Computed values

Compound & Symmetry & Case & Functional & Result & experiment \\
\hline
KCNSe & P21/c & (010) surface, 3.7 Å film & HSE06 & theoretical smallest direct gap 4.464 eV & - \\
MgZnSSe & Pm & - & DD-r2SCANH & theoretical smallest direct gap 3.755 eV & - \\
monoclinic Ba5Te3SSe & Cm & +1.8% shear strain between [001] and [010] & HSE06 & theoretical smallest direct gap 2.715 eV; strain energy per atom 1.044 meV/atom; shear stress component 0.465 GPa & - \\
monoclinic InGa2AlAs4 & Pm & -0.75% uniaxial strain along [100] & PBE0@PBE & theoretical smallest direct gap 1.674 eV & - \\
SiP & - & sheet, two layers, turned 180°, P over a hollow & vdW-DF3-opt2 & theoretical smallest direct gap 1.862 eV & - \\
In2Al3P4Sb & R3m & +2% biaxial strain in the (11-20) plane & HSE06 & theoretical smallest direct gap 0.915 eV; strain energy per atom 8.937 meV/atom; half-trace of the in-plane stress tensor (compression negative) 2.905 GPa & - \\
monoclinic Ga2AlP3 & Cm & at 3 GPa & GLLB-SC & theoretical smallest direct gap 2.593 eV & - \\
BaSrSnS4 & I4mm & - & HSE06 & theoretical smallest direct gap 1.679 eV & - \\
tetragonal MgZnGeSe4 & I-4 & - & LDA & theoretical smallest direct gap 1.726 eV & - \\
rhombohedral Sr3Bi2Se6 & R-3m & - & HSE06 & theoretical smallest direct gap 1.244 eV & - \\
HfSnS4 & I-4 & - & evGW0@PBEsol & theoretical smallest direct gap 3.271 eV & - \\
orthorhombic Sn2PbSiO8 & Imm2 & on the lattice of Sn2GeSiO8 & evGW0@r2SCAN & theoretical smallest direct gap 3.414 eV & - \\
monoclinic CuNbO3 & P2_1/c & +1% biaxial strain in the (001) plane & GW (G0W0@r2SCAN) & theoretical smallest direct gap 1.356 eV; median energy of optical transitions 4.465 eV & unstrained CuNbO3 (C2/m): smallest direct gap = 2.09 eV (powder, diffuse reflectance) \\
trigonal CaSnF6 & P312 & - & GW (G0W0@PBEsol) & theoretical smallest direct gap 9.748 eV & - \\
hexagonal Mg3CdO4 & P-6m2 & on the lattice of Mg3ZnO4 & HSE06 & theoretical smallest direct gap 3.305 eV & - \\
orthorhombic Cs2CaSe2 & Ibam & - & HISS+SOC & theoretical smallest direct gap 3.717 eV; hole effective mass (harmonic mean over directions) 1.176 m_0 & - \\